| formula | space group | case | experimental value | functional | V/N [Å³/atom] |
|---|---|---|---|---|---|
| MoTeSe | P63mc, hexagonal | - | - | r2SCAN+rVV10 | 23.0 |
| barium ruthenium hydride BaRu2H6 | Fd-3m, cubic | - | - | r2SCAN | 9.6 |
| Rb2PtC2O6 | C2/m, monoclinic | - | - | r2SCAN | 15.7 |
| Au-Bi compound Au3Bi4 | C2/m, monoclinic | - | - | r2SCAN+rVV10 | 26.5 |
| V-Fe compound V2Fe | P-3m1, trigonal | - | - | PET-OMat-S (machine-learned potential) | 12.2 |
| Mg2Au5Al | Pbam | - | - | r2SCAN | 17.0 |
| Tc3Mo3NaTe3Se5 | R3, rhombohedral | - | - | r2SCAN+rVV10 | 22.2 |
| magnesium copper germanide Mg3Cu4Ge2 | P-62m, hexagonal | - | - | r2SCAN | 15.5 |
| Ag-Au-In compound Ag2Au8In | C2/m, monoclinic | - | - | r2SCAN | 18.7 |
| BiAgP2S6 | P-1, triclinic | - | volume = 21.67 Å³/atom (293 K, diffraction) | r2SCAN+rVV10 | 21.9 |
| ordered Ti5Ta0.5Nb0.5 | C2/m, monoclinic | ε_biax = +2.4% in the (001) plane | - | HSE06 | 17.7 |
| Sr-Cu-In compound SrCu2In2 | I4/mmm, tetragonal | - | - | PET-OMat-S (machine-learned potential) | 22.6 |
| zirconium iridium phosphide ZrIrP | P21/m, monoclinic | - | - | r2SCAN | 15.4 |
| Ta2Nb2CN2 | Imm2, orthorhombic | - | - | SG4 | 11.8 |
| Nb-V-Au compound Nb3VAu2 | P1, triclinic | - | - | PBEsol | 16.5 |
| rubidium sodium neptunium bromide RbNaNpBr6 | P-31c, trigonal | - | - | r2SCAN+U | 39.8 |
| Pt-Rh-Co compound PtRhCo8 | P4/m, tetragonal | - | - | SevenNet-l3i5 (machine-learned potential) | 11.6 |
| Ti-Fe-Ag compound Ti3Fe2Ag | P4/mmm, tetragonal | - | - | PBEsol | 13.8 |
| Ag2GeSSe2 | Imm2 | - | - | PET-MAD-S 1.6 (machine-learned potential) | 24.3 |
| SnSi2O5 | C2, monoclinic | - | - | r2SCAN+rVV10 | 13.6 |
| SbAlPAs | Pmm2, orthorhombic | - | - | MACE-MPA-0 (machine-learned potential) | 26.2 |
| MgSO4 | Cmcm | - | volume = 10.96 Å³/atom (4 K, diffraction) | r2SCAN | 11.6 |
| ottemannite tin sesquisulfide | - | - | volume = 23.28 Å³/atom (diffraction) | r2SCAN+rVV10 | 23.8 |
| Al2CS | P-3m1, trigonal | - | - | r2SCAN+rVV10 | 15.4 |
| Ca-Y-Bi compound CaY5Bi6 | C2/m, monoclinic | - | - | r2SCAN+rVV10 | 31.5 |
| Cd-Zr-Mo compound CdZr2Mo | P4/mmm, tetragonal | - | - | PET-MAD-S 1.6 (machine-learned potential) | 20.4 |
| TaNbV3 | Cm | at 3 GPa | - | SevenNet-0 (machine-learned potential) | 15.3 |
| rubidium zinc aluminum bromide RbZnAlBr6 | P312, trigonal | - | - | r2SCAN+D3(BJ)+SOC | 32.0 |
| Ta-Co-Ru-Sn compound TaCoRuSn | F-43m, cubic | - | - | r2SCAN | 15.4 |
| Au-Sn compound Au2Sn | Pnma, orthorhombic | - | - | r2SCAN | 20.8 |
| Nb-Fe-Ru compound NbFe2Ru | F-43m, cubic | - | - | r2SCAN | 13.8 |
| thallium neptunium iodide Tl3NpI8 | C222, orthorhombic | - | - | r2SCAN+U | 47.4 |